{"formula": "InAl3As2Sb2", "sg": "R3m", "case": "(11-20) face, 8.5 Å film", "xc": "DFT-LDA", "calculated smallest direct gap [eV]": 1.292}
{"formula": "SnPtS2TeSe", "sg": "C2/m", "case": "-2.4% uniaxial strain along [010]", "xc": "HSE06+D3(BJ)", "calculated smallest direct gap [eV]": 1.473}
{"formula": "Mg3STe2", "sg": "P-3m1", "case": "+2% biaxial strain in the (10-10) plane, other dimensions held", "xc": "DD-r²SCANH", "calculated smallest direct gap [eV]": 2.380}
{"formula": "CaSb2SnO6", "sg": "R3", "case": "+0.75% shear strain between [1-100] and [0001]", "xc": "rev-vdW-DF2", "calculated smallest direct gap [eV]": 3.202}
{"formula": "LuCuO2", "sg": "R-3m", "case": "-1.6% uniaxial strain along [1-100]", "xc": "HSE06 hybrid DFT", "calculated smallest direct gap [eV]": 4.131, "energy relative to the unstrained cell [meV/atom]": 2.187, "uniaxial stress, positive in tension [GPa]": -2.635}
{"formula": "Ag3AlGa2O6", "sg": "C2/m", "case": "on the lattice of Na3AlGa2O6", "xc": "PBEsol+D3(BJ)", "remark": "doubtful: the gap is so narrow that the bands may be crossed or inverted", "calculated smallest direct gap [eV]": 0.697}
{"formula": "Ar", "sg": "Pm-3n", "case": "at 6 GPa", "xc": "LDA (VWN)", "calculated smallest direct gap [eV]": 8.239, "measured": "Ar (solid, Fm-3m) at ambient pressure: band gap = 14.16 eV (4.2 K, exciton absorption series limit)"}
{"formula": "Hg3Be5S7Se", "sg": "P3m1", "case": "+1.6% biaxial strain in the (10-10) plane", "xc": "r2SCAN meta-GGA", "calculated smallest direct gap [eV]": 0.446}
{"formula": "BaCaCdAs2", "sg": "Cmc21", "xc": "HSEsol", "calculated smallest direct gap [eV]": 1.273}
{"formula": "MoSnS4", "sg": "I-4", "case": "on the lattice of HfSnS4", "xc": "evGW0@PBEsol", "remark": "doubtful", "calculated smallest direct gap [eV]": 0.834}
{"formula": "BeZn3S2Se2", "sg": "Cmm2", "case": "+0.5% biaxial strain in the (001) plane", "xc": "HSE06 hybrid DFT", "calculated smallest direct gap [eV]": 3.261}
{"formula": "ScZn2SbO6", "sg": "R3", "case": "+2.4% uniaxial strain along [0001]", "xc": "MVS", "calculated smallest direct gap [eV]": 3.575}
{"formula": "Sr3Fe3Si2SbO14", "sg": "P321", "case": "spins 120° order", "xc": "r²SCANh", "calculated smallest direct gap [eV]": 3.757, "largest spin moment on one atom [μB]": 3.811, "energy relative to the parallel start [meV per Fe atom]": -16.98, "measured": "Sr3Fe3Si2SbO14 (P321): ordered moment = 4.31 μB (for Fe, 1.8 K, neutron powder diffraction)"}
{"formula": "ZnCdSSe", "sg": "Cm", "case": "at 1.5 GPa", "xc": "GW (G₀W₀@HSE06)", "calculated smallest direct gap [eV]": 2.620, "measured": "Cd0.5Zn0.5S0.5Se0.5 (wurtzite, P63mc): band gap = 2.45 eV (film, 300 K, optical transmission)"}
{"formula": "K2AlGaS4", "sg": "C2", "case": "on the lattice of Rb2AlGaS4", "xc": "HSE06 hybrid DFT", "calculated smallest direct gap [eV]": 4.120}
{"formula": "Y2ScInN4", "sg": "P4/mmm", "case": "-1.5% biaxial strain in the (001) plane", "xc": "M06-2X", "calculated smallest direct gap [eV]": 4.334}
{"formula": "Li4In2Al2Se3S5", "sg": "P1", "xc": "CAM-B3LYP", "calculated smallest direct gap [eV]": 6.342}
{"formula": "ilmenite-type CuVO3", "sg": "R-3", "case": "+3% uniaxial strain along [0001]", "xc": "BLYP", "calculated smallest direct gap [eV]": 0.832}
{"formula": "BaSrScNbO6", "sg": "Cm", "case": "+1% biaxial strain in the (001) plane, other dimensions held", "xc": "GW (G₀W₀@HSE06)", "calculated smallest direct gap [eV]": 4.867}
{"formula": "Na3P", "sg": "Pm-3m", "xc": "DFT (PBEsol)", "calculated smallest direct gap [eV]": 0.513}
{"formula": "CdZn2HgSeTe3", "sg": "Cm", "xc": "DFT (PBEsol)", "calculated smallest direct gap [eV]": 0.277}
{"formula": "AlAsSSe3", "sg": "P1", "xc": "PBEsol+D3(BJ)", "calculated smallest direct gap [eV]": 1.155}
{"formula": "ScAgCr2O8", "sg": "I-4m2", "case": "at 8 GPa", "xc": "HSE06 hybrid DFT", "calculated smallest direct gap [eV]": 1.596, "hole mass (harmonic mean over directions) [m_e]": 1.917}
{"formula": "Sr4O3F2", "sg": "C2/m", "case": "(110) surface, 10.2 Å film", "xc": "HSE06 hybrid DFT", "calculated smallest direct gap [eV]": 3.002}
{"formula": "BiS2", "sg": "C2/m", "case": "-1.6% uniaxial strain along [001]", "xc": "DFT-LDA", "calculated smallest direct gap [eV]": 1.185}
{"formula": "Ge2TiF8", "sg": "C2/m", "xc": "TASK", "calculated smallest direct gap [eV]": 3.291}
{"formula": "AgAlTiO4", "sg": "I-4", "xc": "DFT (PBEsol)", "calculated smallest direct gap [eV]": 1.267}
{"formula": "SnPtS2Se2", "sg": "C2/m", "case": "nanosheet, 2 layers", "xc": "rSCAN", "remark": "doubtful", "calculated smallest direct gap [eV]": 1.520}
{"formula": "chalcopyrite AgGaTe2", "xc": "HSE06 hybrid DFT", "calculated smallest direct gap [eV]": 1.184, "measured": "band gap = 1.31 eV (chalcopyrite, 300 K, direct)"}
{"formula": "TaPtGa", "sg": "F-43m", "case": "+1% uniaxial strain along [110]", "xc": "HSE06 hybrid DFT", "calculated smallest direct gap [eV]": 1.588}
{"formula": "GeSi7", "sg": "Pmm2", "xc": "rSCAN", "calculated smallest direct gap [eV]": 0.879}
{"formula": "ScInZnSe3", "sg": "P21/m", "case": "(100) surface, 14.6 Å film", "xc": "HSE06 hybrid DFT", "calculated smallest direct gap [eV]": 2.153}